Q: What does PBE0 give for monoclinic BiVO2(SeO3)2 (P2_1/c, No. 14)?
A: The volume is 14.4 Å³/atom.
Experimentally, it has a volume of 13.71 Å³/atom (293 K, diffraction).

Q: What does hybrid DFT (HSE06) give for orthorhombic La2PtSi2Ge (Pmm2, No. 25)?
A: The volume is 22.2 Å³/atom.

Q: What does hybrid DFT (HSE06) give for CoPdO2 delafossite?
A: The volume is 10.2 Å³/atom.

Q: What does SevenNet-0 (machine-learned potential) give for triclinic NaCuHgSiSSe3 (P1, No. 1)?
A: The volume is 25.2 Å³/atom.

Q: What does PET-MAD-S 1.6 (machine-learned potential) give for MoNiAg2Al6 (Amm2) (-1% uniaxial strain along [100])?
A: The volume is 15.0 Å³/atom.

Q: What does DFT (r2SCAN) give for Li4CoFeS4 (Cm)?
A: The volume is 17.2 Å³/atom.

Q: What does hybrid DFT (HSE06) give for Nb7Mo4ReO32 (P1)?
A: The volume is 13.9 Å³/atom.

Task: estimate the DFT (r2SCAN) result for orthorhombic HfRhAs (Pnma, No. 62).
Answer: volume 16.2 Å³/atom

Task: estimate the DFT (r2SCAN) result for VO2 (P21/c).
Answer: volume 11.0 Å³/atom
Experimentally, it has a volume of 9.84 Å³/atom (diffraction).

Task: estimate the PET-OMat-S (machine-learned potential) result for tetragonal Pt5Sn2 (P4/mmm, No. 123) (uniaxial strain ∥ [110]: +1%).
Answer: volume 18.1 Å³/atom

Q: What does DFT (r2SCAN) give for tetragonal YMnCoP2 (I-4m2, No. 119)?
A: The volume is 13.9 Å³/atom.

Task: estimate the PET-MAD-S 1.6 (machine-learned potential) result for cubic Y2AuCu (Fm-3m, No. 225).
Answer: volume 22.1 Å³/atom

Task: estimate the hybrid DFT (HSE06) result for trigonal Cd5MgS4Se2 (P-3m1, No. 164).
Answer: volume 20.7 Å³/atom

Q: What does DFT-PBEsol give for orthorhombic Y3TaO7 (Cmcm, No. 63)?
A: The volume is 13.0 Å³/atom.
Experimentally, Y3TaO7 (C2221) has a volume of 13.17 Å³/atom (diffraction).

Task: estimate the r2SCAN+U result for monoclinic Li4FeW3O12 (P2, No. 3).
Answer: volume 10.9 Å³/atom

Q: What does rev-vdW-DF2 give for W3S2Se2Te2 (P3m1) (P3m1 order with 8% unlike pairs)?
A: The volume is 21.7 Å³/atom.